Computed values

Within r2SCAN+rVV10, monoclinic KLi2Tl3I6 (C2/m) is found to have a nearest-neighbour Li–I distance of 2.92 Å, a nearest-neighbour Tl–I distance of 3.32 Å and a nearest-neighbour K–I distance of 3.37 Å. Barium on the terbium site in orthorhombic BaTb2S4 (Pnma) (4c site (0.07, 0.25, 0.39), most favorable growth conditions for this defect) was studied in r2SCAN+rVV10 with HSE06 band edges (remark: further charges may be stable), where its formation energy ΔE_f with the Fermi level at the center of the bandgap equals 0.80 eV. GdOs2 (P63/mmc) was studied in DFT (r2SCAN), where its mean atomic volume equals 18 Å3/atom. As measured, it has a volume of 18.05 Å³/atom (diffraction). Within DFT (r2SCAN), Sc2ZnSn (P4/mmm) is found to have a Néel temperature of 180 K, a magnetic transition temperature (MFA) of 290 K, a Curie-Weiss temperature θ_CW of 255 K and a magnon energy bandwidth of 667 meV.